compound & symmetry & system & experiment & method & remark & result \\
\hline
ZrMn$_2$N & P4/nmm & - & - & r2SCAN+rVV10 & - & largest local moment 3.59 μ_B; magnetic polarization J 0.09 T; abs((N_↑ − N_↓)/(N_↑ + N_↓)) at E$_F$ 23 % \\
crystal of BAs with beryllium doping of 10^19.2 per cm³, thermally annealed at 900 °C following 900 °C growth at anion share 0.2 under hydrogen at 10^−2 bar & - & - & - & VASP (PBEsol) & - & log10 hole carrier concentration (cm-3) 19.20; acceptor energy level 0.0454 eV; log10 of the solubility limit in cm⁻³ 19.87; supersaturation expressed as a chemical potential difference -0.308 eV \\
fluorite CdF$_2$ & Fm$\bar{3}$m & at a pressure of 5 GPa & CdF2 (Fm-3m) at ambient pressure: volume 13.03 Å³/atom (diffraction) & WC & - & mean atomic volume 12.6 Å³/atom \\
NaBiP$_2$Se$_6$ & P2$_1$ & - & - & r²SCAN & - & crystal density 4.86 g/cm3; formation energy ΔE$_{cp}$ relative to the most competing phases 15 meV per atom; cohesive energy 2.97 eV atom⁻¹ \\
Sr$_5$As$_3$ & P6$_3$/mcm & - & - & r2SCAN+rVV10 & - & mean atomic volume 31.3 Å³/atom \\
NbC & P63/mmc & on the lattice of NbN & - & DFT-LDA & doubtful & average band velocity magnitude at E$_F$ 4.327 10⁵ m/s \\
Zr$_2$Ir & I4/mcm & - & - & SevenNet-l3i5 (machine-learned potential) & - & mean atomic volume 20.4 Å³/atom \\
Na$_4$MgW$_3$O$_{12}$ & Cc & - & - & r2SCAN+rVV10 & - & ΔH$_f$ -2.42 eV atom⁻¹ \\
Tl$_2$(OH)Cl & P2$_1$/m & - & - & vdW-DF-cx & - & mean atomic volume 20.9 Å³/atom \\
BaNi3In4Ga & P6/mmm & - & - & r²SCAN & - & crystal density 6.93 g/cm3; formation energy ΔE$_{cp}$ relative to the most competing phases 56 meV per atom; cohesive energy 3.52 eV atom⁻¹; electronic DOS g(E$_F$) 0.52 per eV per atom \\
LuBiS$_2$I$_2$ & Pmmn & - & - & HSE & - & computed minimum vertical gap between the valence and conduction bands 2.36 eV \\
Tm$_3$YC$_2$O$_2$ & R3m & - & - & r²SCAN & - & crystal density 9.28 g/cm3; formation energy ΔE$_{cp}$ relative to the most competing phases 21 meV per atom; electronic DOS g(E$_F$) 0.02 per eV per atom \\
NaCdAs & P4/nmm & - & - & r2SCAN+rVV10 & - & crystal density 5.02 g/cm3; formation energy ΔE$_{cp}$ relative to the most competing phases 25 meV per atom; cohesive energy 2.31 eV atom⁻¹ \\
Ni$_3$Se$_2$ & R32 & lattice fixed to that of Ni$_3$S$_2$ & - & GGA-PBE & - & density of states within about 0.2 eV of the Fermi energy 0.365 states/eV per atom \\
KMnHS & Cc & - & - & HSE & - & computed energy band gap 3.73 eV \\
Li$_3$TaSe$_4$ & P$\bar{4}$3m & - & - & r2SCAN+rVV10 with independent particles and HSE06's gap, where absorption reaches 1 per μm & by direct transitions alone, 0.37 eV above the indirect gap & absorption onset (α = 1 μm⁻¹) 3.84 eV \\